Computed values

LiPrCo26Ni14Al4B12 in R3m by r²SCAN (remark: 4f moments left out) => largest site-resolved magnetic moment 1.59 μ_B, μ_0M_s 0.79 T, magnitude of the spin polarization at the Fermi level 41 %, min(E_non-FM) − EFM 9 meV per magnetic atom
Sr3Zn7Al2 in R-3m by r²SCAN => elastic constant C11 79.0 GPa, elastic constant C12 38.3 GPa, elastic constant C13 34.0 GPa, elastic constant C33 95.7 GPa, elastic constant C44 30.6 GPa, elastic constant C14 -2.5 GPa
YNi4Ga2Al in R-3m, (10-10) surface, 4.6 Å film by r²SCAN => γ_surf 1.59 J/m^2
Cu3ZnGe in P-1 by r²SCAN => worst-axis ρ0λ 17.8 ×10⁻¹⁶ Ω m²
scandium niobate (ScNbO4) in Cmc2_1, +1.6% biaxial strain in the (001) plane by GGA-PBEsol (remark: without LO-TO splitting) => highest Γ-point phonon frequency 933 cm^-1
CaB2C2 in I4/mcm, Li_Ca, in the growth that favours it most by r2SCAN with HSE06 band edges => formation energy with the Fermi level at midgap 2.11 eV
LiY4ZnAl2 in R-3m by r²SCAN => mean Li Bader volume 3.9 Å^3, mean Y Bader volume 19.6 Å^3, mean Zn Bader volume 26.9 Å^3, mean Al Bader volume 40.7 Å^3
BaZr6C3O6 in P-31m by GGA-PBEsol => shear modulus of elasticity 67 GPa, elastic modulus 168 GPa
film of Au (111) on SrO (100) by r2SCAN+rVV10 (remark: this method failed a lab check: work of separation) => ideal work of separation 0.845 J/m^2
AlSb in P63/mmc, -2% biaxial strain in the (0001) plane by r²SCAN (remark: without LO-TO splitting) => highest Γ-point phonon frequency 253 cm^-1; vs expt.: unstrained AlSb (F-43m): highest zone-centre phonon 319 cm⁻¹ (infrared reststrahlen reflectivity)
Pd5Se4 (10-2) in P2_1/c by RPBE => DFT (RPBE) adsorption energy for H* 0.10 eV
CaFe2Ni3 in P6/mmm by r²SCAN => net spin moment 1.25 μB per atom
ZnSe0.875Te0.125/Hg0.25Mg0.75S heterojunction on a (001) InP substrate by HSE06 + SOC => CBO (Hg0.25Mg0.75S relative to ZnSe0.875Te0.125) -0.191 eV, VBO (ZnSe0.875Te0.125 relative to Hg0.25Mg0.75S) 1.078 eV, calculated band gap Eg of ZnSe0.875Te0.125 1.868 eV, calculated band gap Eg of Hg0.25Mg0.75S 2.755 eV
Ba3NbP3O in Pnma by HSE => calculated band gap 1.72 eV
ZnC6H2O4N2·2H2O in P-1, V_N, in equilibrium with the phases into which the crystal would decompose by r2SCAN+rVV10 with HSE06 band edges (remark: further charges may be stable) => energy of formation for net charge 0 with the electron chemical potential at the VBM 2.02 eV, energy of formation for net charge -1 with the electron chemical potential at the VBM 4.35 eV
SrRhPtGa2 in I-4m2 by r²SCAN => B0 87 GPa
TiSTe in P2/m by r2SCAN+rVV10 => B0 34 GPa
Pt3CuB in R-3m by r²SCAN => real part ε1 of the complex permittivity for 633 nm light -8.2, imaginary part of the dielectric constant at a wavelength of 633 nm 17
PbS2 in Pnnm by r2SCAN+rVV10 => m*_DOS (electrons) 1.0 m_e, electron effective density of states (Nc) at room temperature 2.5e+19 per cm³, energy of the next conduction band above the lowest one 0.00 eV, hole effective mass mh* 0.53 m_e, mdh* 0.92 m_e, 300 K effective density of valence-band states NV 2.2e+19 per cm³
BaPdAgAu in R3m by r²SCAN => number of electrons in occupied 5d states per Au atom 9.8, mean energy of the filled gold 5d states measured from the Fermi level -4.43 eV
C9H8O2S in P2_1 by r2SCAN+rVV10 => average net Bader charge per O atom -1.38 e, average net Bader charge per S atom 2.62 e
K3LaBi2O6 in P-3m1 by r²SCAN => effective mass of electrons 0.99 m_e
CaFeRuGe2 in I-4m2 by r²SCAN => imaginary part of the interband dielectric function at 3 eV 15, imaginary part of the interband dielectric function at 5 eV 7.1
Zr2VAuN in P4/mmm by GGA-PBEsol => lowest Γ-point phonon frequency excluding acoustic modes (imaginary reported as negative) 97.35 cm^-1
CsGdZnTe3 in Cmcm by GGA-PBEsol => cell parameter a 4.368 angstrom, b-axis lattice constant 16.773 angstrom, unit cell dimension c 11.581 angstrom; vs expt.: a = 4.416, b = 16.715, c = 11.699 Å (153 K, diffraction, on the paper's own axes)
terbium metaborate (TbB3O6) in Pbcn by r²SCAN => effective mass of electrons 1.10 m_e
lanthanum nickel carbide (LaNiC2) in Amm2, V_La^0, La-rich by r²SCAN => unrelaxed formation energy E_f 3.74 eV, change in net magnetisation 0.0 μ_B
PrPdIn in P-62m by r²SCAN => plasma energy ħω_p along a 3.0 eV, ħω_p,c 4.4 eV
film of largely disordered BeSc on a-Al2O3, interfacial oxygen 2 nm⁻² by r²SCAN (remark: a learned potential made the glass; this method failed its lab check) => EWF 3.333 eV
C15 NbCr2, Pt_Nb, 1 in 8 by r²SCAN => cell parameter a 6.883 angstrom, mean distance between the dopant and its 16 nearest neighbours 2.864 angstrom, volume change per atom -1.320 %
HfNbZn2 in P4/mmm by r²SCAN => PDOS(EF) of hafnium 5d orbitals per eV per atom of Hf 0.81, PDOS(EF) of niobium 4d orbitals per eV per atom of Nb 0.87, PDOS(EF) of zinc 3d orbitals per eV per atom of Zn 0.014
Hf2NiAs in P2_1/m by r²SCAN => net spin moment 0.00 μB per atom